Compound & Symmetry & Case & Functional & Remark & Result & experiment \\
\hline
orthorhombic Ca$_{2}$In$_{2}$O$_{5}$ & Ima2 & - & r²SCAN shifted to the HSE06 gap & - & RI at 589 nm (along a) 1.98; n$_{b}$(589 nm) 1.97; c-axis refractive index at 589 nm 1.97 & - \\
NbMo2Se4Te2 & P-6m2 & +1.6% uniaxial strain along [11-20], other dimensions held & HSE06+D3(BJ) & - & net magnetization 0.09 μ_B/atom & - \\
BaAg6Ga2 & P4/mmm & - & r²SCAN & - & average volume per atom 20.8 Å^3/atom & - \\
tetragonal LaSbO$_{4}$ & I4$_{1}$/a & - & r²SCAN shifted to the HSE06 gap & - & ordinary refractive index at 589 nm 1.99; c-axis refractive index at 589 nm 1.97 & - \\
hexagonal ScPd$_{2}$Ga & P6$_{3}$/mmc & - & r²SCAN & - & interband contribution to ε$_{2}$ at 3 eV 12; interband contribution to ε$_{2}$ at 5 eV 6.5 & - \\
orthorhombic Ca$_{5}$La$_{4}$Ge$_{10}$ & Amm2 & - & r²SCAN & - & maximum local magnetic moment 0.06 μB; saturation magnetization 0.01 T; magnitude of the spin polarization at the Fermi level 4 %; energy of the lowest non-ferromagnetic order relative to the ferromagnetic state 14 meV per magnetic atom & - \\
monoclinic Na$_{2}$CeAcSe$_{4}$ & P2/m & - & r²SCAN+rVV10 & - & Se 4p electron count per atom (filled states) 4.8; occupied Se 4p band centre relative to the VBM -2.57 eV & - \\
orthorhombic Cu$_{2}$C$_{2}$N$_{3}$H$_{2}$Cl$_{2}$ & Imma & - & r²SCAN & - & density ρ 3.05 g/cc & - \\
orthorhombic In$_{2}$Te$_{3}$ & Imm2 & - & r²SCAN+rVV10 & - & average volume per atom 36.0 Å^3/atom & In2Te3 (F-43m): volume = 35.18 Å³/atom (diffraction) \\
Ag2PdF4 & I4/mmm & - & r²SCAN & without LO-TO splitting & ω$_{max}$(Γ) 503 cm^-1 & - \\
monoclinic Cu$_{2}$RuO$_{5}$ & C2/m & - & r²SCAN & - & Ru–O nearest-neighbor distance 1.75 Å; Cu–O nearest-neighbor distance 1.90 Å & - \\
monoclinic Cu$_{2}$CdGeTe$_{2}$S$_{2}$ & C2 & germanium vacancy defect ($\mathrm{Vac_{Ge}}$) & r²SCAN with HSE06 band edges & - & ε(+/2+) − E$_{v}$ 0.42 eV; E$_{c}$ − ε(+/2+) 0.63 eV & - \\
PbGaO(BO3) & Pnma & - & r²SCAN & - & average electron effective mass 0.86 m0 & - \\
rhombohedral Rb$_{3}$LuBr$_{6}$ & R$\bar{3}$ & - & HISS & - & average electron effective mass 0.39 m0 & - \\
CoMnSeO6 & C2/c & - & r²SCAN+U & - & Weiss constant θ 61 K & - \\
monoclinic Ag$_{2}$TaSbO$_{6}$ & P2$_{1}$ & - & r²SCAN+rVV10 & - & formation energy per atom -1.71 eV/atom & - \\